DFT results

PtTe2 (space group P-3m1)
functional: r2SCAN+rVV10
energy above hull: 0.0 meV/atom
cohesive energy: 4.14 eV/atom
states at Fermi level: 0.40 per eV per atom
unenhanced Sommerfeld coefficient: 2.85 mJ/(mol K²)
density: 9.97 g/cm³
formation energy with spin-orbit coupling: -0.400 eV/atom
experiment: density = 9.8 g/cm³ (CdI2 type, single crystal, slightly Pt-deficient, trace S, hydrostatic weighing), formation enthalpy = -81 kJ/mol (powder, 298.15 K, calorimetry)

tetragonal Y2Ni4AlGe3 (space group #115)
functional: r2SCAN
energy above hull: 13 meV/atom
cohesive energy: 4.94 eV/atom
states at Fermi level: 0.55 per eV per atom
unenhanced Sommerfeld coefficient: 12.9 mJ/(mol K²)
density: 6.93 g/cm³